CrO2H in Pnnm | PBE | volume: 8 Å³/atom; vs observed: CrO2H (Pmn21): volume = 7.82 Å³/atom (diffraction)
Al2Ti in Immm, no. 71 | EAM (force field) (remark: doubtful: it relaxed to a cell whose proportions differ from the given one's by over 8%) | volume: 17 Å³/atom; vs observed: Al2Ti (Cmmm): volume = 16.09 Å³/atom (diffraction)